Simulation summary

NbPtCu (P-6m2) / r²SCAN / magnitude of C$_{Q}$(Cu): 28.0 MHz / maximum copper nuclear quadrupole resonance (NQR) frequency: 14.0 MHz
C$_{7}$H$_{6}$N$_{4}$S (P-1) / r2SCAN+rVV10 / energy above the hull (EAH): 306 meV/atom / cohesive energy of the solid: 4.89 eV per atom / theoretical density: 1.57 g/cm^3
orthorhombic CaCl$_{2}$ (Pnnm) / PBE+D3 / formation energy from the elements: -2.57 eV per atom [expt.: formation enthalpy = -795.8 kJ/mol, or -2.749 eV/atom (hydrophilite, 298.15 K)]
MoSi2-type Ti$_{2}$Zn (I4/mmm) / GGA-PBEsol / volume: 15.7 Å^3/atom
K2TlNpF8 (I-4m2) / r²SCAN / electron effective mass m*: 21.00 m0
Y$_{2}$GeO$_{5}$ (P2$_{1}$/c) / r2SCAN shifted to the HSE06 gap / direct optical absorption onset E$_{onset}$ at 1 μm⁻¹: 5.83 eV / theoretical onset energy in excess of the band gap E$_{g}$: 0.12 eV / direct optical absorption onset E$_{onset}$ at 10 μm⁻¹: 6.76 eV / direct-transition absorption coefficient α(589 nm): 0.00 per μm / limiting efficiency of a 0.5-micrometre-thick solar cell based on the direct absorption spectrum: 0.0 %
Ca$_{2}$Cu$_{3}$AgSn$_{4}$ (P-4m2) / r²SCAN / Fermi-level DOS projected onto Ca 3d orbitals (per eV per Ca atom): 0.28 / Fermi-level DOS projected onto Cu 3d orbitals (per eV per Cu atom): 0.11 / Fermi-level DOS projected onto Ag 4d orbitals (per eV per Ag atom): 0.085 / Fermi-level DOS projected onto Sn 5s orbitals (per eV per Sn atom): 0.064 / Fermi-level DOS projected onto Sn 5p orbitals (per eV per Sn atom): 0.50
Sr$_{2}$PdGe$_{2}$ (C2/m) / r²SCAN / V$_{zz}$(Pd): 13.3 ×10²¹ V/m² / asymmetry parameter η of the Pd EFG tensor: 0.22 / magnitude of C$_{Q}$(Pd): 212 MHz / maximum palladium nuclear quadrupole resonance (NQR) frequency: 62.9 MHz
YCd4O(BO3)3 (Cm) / r²SCAN / m$_{h}$* along b: 2.1 m0 / hole effective mass m$_{h}$* at 28° from the (001) normal: 2.4 m0 / hole effective mass m$_{h}$* at 6° to the [10−1] axis: 12 m0
EuRhIn$_{2}$ (Cmcm) / r²SCAN / Eu local moment: 6.73 μB / Rh local moment: -0.10 μB
CsTcF$_{6}$ (R-3m) / r²SCAN / magnetic moment: 0.25 μB/atom
Mg$_{2}$SiO$_{4}$ (Imma) / r²SCAN / G-modulus: 94 GPa / elastic modulus: 240 GPa [expt.: Mg2SiO4 (Pnma): Young's modulus = 198 GPa (296 K, from the bulk modulus and Poisson's ratio measured by Chung); Mg2SiO4 (olivine, Pnma): shear modulus = 81.3 GPa (300 K)]
BaAg$_{2}$Hg$_{2}$O$_{4}$ (P4/nbm), neutral oxygen vacancy / r²SCAN / vacancy-induced Δμ$_{tot}$: 0.00 μB
CaInNbO$_{5}$ (C2/c), negative charge carriers (e⁻) / HSE06 with spin–orbit coupling / thermoelectric power (TEP) at 900 K with doping of 1e+18 per cubic centimetre: -650 uV/K / thermoelectric power (TEP) at 900 K with doping of 1e+19 per cubic centimetre: -454 uV/K / thermoelectric power (TEP) at 900 K with doping of 1e+20 per cubic centimetre: -270 uV/K / thermoelectric power (TEP) at 900 K with doping of 1e+21 per cubic centimetre: -149 uV/K
Li$_{4}$CoPtO$_{6}$ (C2) / r2SCAN+U / DOS effective mass m$_{d}$* of the conduction band: 1.5 m0 / N$_{c}$ at 300 K: 4.6e+19 cm⁻³ / energy separation to the next conduction band of the same spin: 0.26 eV / energy separation to the opposite-spin conduction band minimum: 0.16 eV / hole effective mass m$_{p}$*: 3.0 m0 / hole DOS mass m$_{dh}$: 2.3 m0
Sc$_{4}$Ni$_{2}$PdAu (R-3m) / r²SCAN / reflectivity (450 nm): 33 % / reflectivity (550 nm): 39 % / reflectivity (633 nm): 43 % / reflectivity (650 nm): 44 %